MACE-MPA-0 (machine-learned potential) run on GaB2N2P (I-4m2) (remark: without LO-TO splitting) finished: highest Γ-point phonon frequency = 701 cm-1
r²SCAN run on TiTa2B6 (P6/mmm) finished: net spin moment = 0.0 μ_B/atom
PET-MAD-S 1.6 (machine-learned potential) run on inverse perovskite Sr3NSb finished: cell volume per atom = 28 Å³ per atom
r²SCAN run on Ba2NF (Pmmn) finished: density = 5.58 g/cm3, E_hull (compound itself excluded from the hull) = 23 meV/atom, energy of cohesion = 4.37 eV per atom
GFN1-xTB (tight binding) run on BN (F-43m), +3% [110] uniaxial strain finished: cell volume per atom = 6 Å³ per atom; vs experiment: unstrained BN (F-43m): volume 5.91 Å³/atom (diffraction)
r2SCAN+U run on La2Mn7O10 (P-1) finished: enthalpy of formation = -2.3 eV per atom
optB88-vdW run on ScInN2 (P4/mmm) finished: lowest zone-center optical phonon frequency (negative if imaginary) = 143.1 cm-1
LDA run on zinc-blende GaP, (001) in-plane biaxial strain of +1% finished: cell volume per atom = 20 Å³ per atom; vs experiment: unstrained GaP (F-43m): volume 20.24 Å³/atom (diffraction)
r²SCAN run on Ba2Ni2Ga3Al (001) (Cm), treated as non-magnetic finished: surface formation energy = 0.9 J/m^2
r2SCAN+U run on MnO2 (C2/m) finished: calculated VBM–CBM gap = 2.0 eV; vs experiment: MnO2 (P42/mnm): band gap 0.26 eV (powder)
rev-vdW-DF2 run on Mo3Se5Te (Cm), sheet, 2 layers finished: cleavage energy Ecl = 0.4 J/m^2
r²SCAN run on LuInO3 (R-3c) finished: enthalpy of formation = -2.7 eV per atom